Computed values

r2SCAN+rVV10 gives a neutral S vacancy in C2H5KN3O4PS (space group P-1) (S-rich) an unrelaxed formation energy E_f of 1.90 eV and a total moment difference (final − initial) of 0.0 μ_B.
r2SCAN predicts that Nb1 Ti2 V1 (space group Fm-3m) has a net magnetization of 0.41 μB/atom.
r2SCAN+rVV10 gives As1 S2 (space group P2_1) (evaluated at temperature T = 600 K) a 50% thermal conductivity accumulation frequency of 32 cm⁻¹ and a 90% thermal conductivity accumulation frequency of 62 cm⁻¹.
r2SCAN+rVV10 predicts that Ba1 In1 K1 Sb2 (space group C2/m) has an absolute value of the nuclear quadrupole coupling constant of barium of 57.0 MHz, a maximum barium nuclear quadrupole resonance (NQR) frequency of 28.6 MHz, a V_zz(In) of -4.97 ×10²¹ V/m², a quadrupole asymmetry parameter for indium of 0.27, an absolute value of the nuclear quadrupole coupling constant of indium of 92.8 MHz and a maximum indium nuclear quadrupole resonance (NQR) frequency of 15.4 MHz.
r2SCAN predicts that B1 Rh4 Si1 (space group C2/c) has a density of states at the Fermi energy of 0.56 per eV per atom.
r2SCAN+U+rVV10 predicts that the (110) surface of CaFe2O4 (space group Pnma) has a surface energy σ of 1.59 J m-2.
PBEsol on HSE06 bands predicts that holes in Ge2SeS (space group P21/m) has a DOS effective mass including valley degeneracy at 300 K of 1.3 m_e, an effective density of states (300 K) of 3.9 ×10¹⁹ per cm³, a modeled Seebeck coefficient at a carrier concentration of 1 × 10¹⁸ cm⁻³ and 300 K of 510 μV/K, a highest model-predicted power factor (PF) at 300 K of 6.3 μW/(cm K²), a clamped-ion dielectric permittivity ε(∞) of 11.9 and a static relative permittivity of 19.5.
r2SCAN predicts that Cr1 Fe8 Nb3 (space group R3m) has a chromium site moment of 2.99 μ_B.
r2SCAN predicts that glassy B0.54Al0.28Mg0.13Si0.05OxNy (N/(N+O) = 0.25) (remark: a learned potential made the glass) has a static dielectric constant ε_0 of 6.682.
HSE06 predicts that Ca1 La1 O4 (space group Cm) has a clamped-ion dielectric permittivity ε(∞) of 3.48, a refractive index n of 1.87, a n_max − n_min of 0.116, a sub-bandgap reflectance of 0.091 and an electronic contribution to the polarizability of 9.98 Å³ per formula unit.
LDA predicts that ZnCd7SeTe7 (space group Pmm2) has a m_h* (harmonic average over directions) of 0.108 m_e.
r2SCAN + spin-orbit coupling predicts that C18H8N2 (space group P2_1/c) has a VB spin splitting of 0.00 meV, a linear spin-splitting coefficient for holes of 0.00 eV Å, an energy separation of the spin-split conduction bands of 0.00 meV and a CB spin-splitting coefficient α of 0.00 eV Å.
r2SCAN gives Ag3 Ba2 Pt1 Sn4 (space group P-4m2) a real part of the dielectric function at 633 nm of -6.1 and an imaginary part of the dielectric function at 633 nm of 11.
PBEsol gives KRb2ScCl6 (space group R-3) (remark: doubtful) an electron effective mass m* of 3.38 m_e.
r2SCAN gives silica (space group Cc) (under biaxial strain of -0.75% in the (001) plane) an electron effective mass m* of 0.55 m_e. When SiO2 (amorphous) is measured, the electron mass is 0.5 m_e (film, tunnelling effective mass, thermally grown thin oxide, Fowler-Nordheim tunnelling).
r2SCAN+rVV10 predicts that Al1 Br3 Cu1 I1 (space group P1) has an electron density-of-states effective mass of 0.35 m_e, an effective DOS N_c (T = 300 K) of 5.2e+18 cm⁻³, an energy distance from the lowest conduction band to the next of 0.93 eV, a hole eff. mass of 5.7 m_e, a hole density-of-states effective mass of 10 m_e and an effective density of states in the valence band at 300 K of 8.4e+20 cm⁻³.
r2SCAN+rVV10 gives PdInTe4 (space group C2/m) a calculated energy gap of 0.00 eV.
r2SCAN+rVV10 predicts that the I1 Mo1 Nb1 Te3 (100) surface (space group C2/m) has a surface energy σ of 0.17 J m-2.
r2SCAN+rVV10 with HSE06 band edges gives a holmium-for-mercury substitution in Cd2 Hg1 Mg1 Se4 (space group I-42m) (remark: 4f levels left out) a (1+/0) defect level above the top of the valence band of 1.59 eV and a (1+/0) defect level below the bottom of the conduction band of 0.01 eV.
r2SCAN gives Ruddlesden-Popper barium orthostannate (uniaxial [110] strain of -1%) a V/N of 16.4 A^3/atom. In experiments on unstrained Ba2SnO4 (I4/mmm), the volume is 16.17 Å³/atom (diffraction).
r2SCAN+rVV10 predicts that glassy HfO2-Al2O3 (31.6 mol% Al2O3, balance HfO2) (remark: a learned potential made the glass) has a glass-limit thermal conductivity at 300 K from Cahill's formula of 1.1 W/m·K, a Cahill-Pohl minimum thermal conductivity at high temperature of 1.3 W/m·K, a longitudinal speed of sound of 5.63 km s⁻¹ and a shear sound velocity of 2.93 km s⁻¹.
r2SCAN+rVV10 gives C3H7NS (space group P2_12_12_1) an effective hole mass along the crystallographic c axis of 3.1 m_e, a hole eff. mass (a direction) of 5.4 m_e and a hole effective mass along b of 24 m_e.
r2SCAN + spin-orbit coupling predicts that hole carriers in F1 Lu1 S1 (space group R-3m) has a 600 K Seebeck coefficient when doped to 1e+18 carriers per cubic centimeter of 607 μV/K, a 600 K Seebeck coefficient when doped to 1e+19 carriers per cubic centimeter of 411 μV/K, a 600 K Seebeck coefficient when doped to 1e+20 carriers per cubic centimeter of 230 μV/K and a 600 K Seebeck coefficient when doped to 1e+21 carriers per cubic centimeter of 84 μV/K.
r2SCAN+rVV10 gives the β-Ba2TiO4 (010)/cubic HfO2 (111) interface an ideal work of separation of 0.85 J m-2, a shortest film–substrate distance of 1.98 angstrom and an interfacial dipole shift of -1.70 eV.
r2SCAN predicts that As2 Ca1 Ga2 (space group P6_3/mmc) has a unit-cell parameter a of 3.975 angstrom and a lattice parameter c of 16.72 angstrom.
r2SCAN gives Al3CrZr24N32 (space group I4/mmm) a transparency bandwidth above the lowest plasmon energy of 0.12 eV, a width of the photon-energy range with indefinite permittivity of 0.00 eV, a chroma √(a*² + b*²) of 14, a perceptual lightness L* of 39, a colour coordinate a* of 5 and a b* color value (+ yellow, − blue) of -13.
HSE06 gives Cl8 Cu2 Hf1 Na1 (space group P-1) a calculated energy gap of 1.02 eV.
r2SCAN+rVV10 predicts that As2 Ba1 Cd1 K2 (space group Pmc2_1) has a hole eff. mass (a direction) of 0.54 m_e, an effective hole mass along the crystallographic c axis of 0.98 m_e and a hole effective mass along b of 18 m_e.
r2SCAN predicts that orthorhombic gadolinium aluminate has an AFM ordering temperature (T_N) of 6.9 K, a magnetic transition temperature from mean-field theory (MFT) of 9.5 K, a Weiss temperature θ_W of -8.1 K, a spin-wave bandwidth of 0.74 meV and a maximum magnon velocity v_max of 0.23 km s⁻¹. When it is measured, the Néel temperature is 3.88 K (magnetoelectric susceptibility) and the Curie-Weiss temperature is -4.6 K (orthorhombic perovskite).
r2SCAN gives the Au2 Ba1 Sn2 (112) surface (space group P4/nmm) (AuSn-terminated, with Ba2Au2Sn2 beneath) an outward displacement of the outermost Au atoms relative to the slab centre of -0.53 angstrom and an outward displacement of the outermost Sn atoms relative to the slab centre of 0.09 angstrom.
r2SCAN+U predicts that the La3 O7 W1 (12-1) surface (space group P2_1/m) (terminated by a half layer of O, with O and O beneath, from the bulk band edges) has a CBM depth below vacuum of 2.31 eV.
PET-OMAD-S (machine-learned potential) predicts that half-Heusler LiCaP (space group F-43m) has a wavenumber of the lowest-lying optical phonon at the Brillouin zone centre (negative if imaginary) of 265.4 cm⁻¹.